First-principles data

[GFN1-xTB (tight binding)] 2H-indium monoarsenide: V/N = 28.1 Å^3/atom; vs lab value: InAs (F-43m): volume = 27.79 Å³/atom (diffraction)
[MS1] rhombohedral ScInGaAlSe6 in R3: V/N = 24.9 Å^3/atom
[r²SCAN] rhombohedral Ba3Pt7B2 in R-3m: V/N = 18.5 Å^3/atom
[r²SCAN] cubic Na6O(PO4)Br in F-43m: V/N = 15.9 Å^3/atom
[HSE] monoclinic Mg3W2TeO12 in P2/c: V/N = 11.0 Å^3/atom
[GGA-PBEsol] tetragonal NaLaVO4 in P4/nmm (remark: not the ground state): V/N = 12.6 Å^3/atom
[r²SCAN] Ta2Co3Be in P63/mmc: V/N = 12.1 Å^3/atom
[SevenNet-l3i5 (machine-learned potential)] tetragonal Ir5Cu in P4/mmm: V/N = 14.0 Å^3/atom
[LDA] rutile FeF2 in P42/mnm: V/N = 10.9 Å^3/atom; vs lab value: volume = 12.16 Å³/atom (diffraction)
[MACE-MPA-0 (machine-learned potential)] SnGeIn4Se8 in R3m: V/N = 29.0 Å^3/atom
[r²SCAN] monoclinic BaIr5B3 in C2/c: V/N = 15.6 Å^3/atom
[r²SCAN+rVV10] Sc3GeTe2 in Fddd: V/N = 23.8 Å^3/atom
[r²SCAN+rVV10] KYMgBr6 in P-31c: V/N = 33.2 Å^3/atom
[r²SCAN+U+rVV10] monoclinic ZnMn2Br6 in C2/c: V/N = 27.7 Å^3/atom
[MACE-MPA-0 (machine-learned potential)] Ag2In2SeSTe2 in R3m, 2 + 2 superlattice: V/N = 31.3 Å^3/atom
[LAK] tetragonal Mo3Al2 in P4/mbm: V/N = 15.7 Å^3/atom
[PET-OMat-S (machine-learned potential)] TiPd5Sb in P4/mmm: V/N = 17.0 Å^3/atom
[r²SCAN+rVV10] orthorhombic Ba2AgN in Cmcm: V/N = 27.5 Å^3/atom
[r²SCAN] TiNbAlC in P-3m1: V/N = 14.2 Å^3/atom
[MACE-MPA-0 (machine-learned potential)] rhombohedral SrNiAgZn in R3m: V/N = 22.5 Å^3/atom
[r²SCAN+rVV10] tetragonal In9SnTe6 in I4/m: V/N = 30.0 Å^3/atom
[r²SCAN+rVV10] K4AgPu3Se8 in R-3m: V/N = 28.8 Å^3/atom
[r²SCAN+U] CaLaFeSnO6 in Pc: V/N = 12.4 Å^3/atom
[r²SCAN+rVV10] C16H15BrN2O in P-1: V/N = 9.9 Å^3/atom
[PBEsol, at 300 K with vibrations, on the crystal relaxed again in that] monoclinic zirconium(IV) oxide in P2_1/c: V/N = 11.7 Å^3/atom; vs lab value: volume = 11.73 Å³/atom (298 K, diffraction)
[r²SCAN] Pa4H15 in I-43d: V/N = 9.1 Å^3/atom
[r²SCAN] monoclinic Ag2CdGeTe2Se2 in C2, (100) biaxial strain, ε = +1.5%: V/N = 29.4 Å^3/atom
[r²SCAN] Mg2CdSc6Zn3 in Cmmm: V/N = 20.5 Å^3/atom
[r²SCAN] rhombohedral SrLa2NbO6 in R-3: V/N = 15.4 Å^3/atom
[r²SCAN] cubic ordered Hf0.5Zr0.5W2 in F-43m: V/N = 18.3 Å^3/atom
[HSE] orthorhombic ordered Hf0.5Ti1.5N in Imma: V/N = 12.9 Å^3/atom
[r²SCAN] rhombohedral Sr2ZrPbO6 in R3 (remark: doubtful): V/N = 14.3 Å^3/atom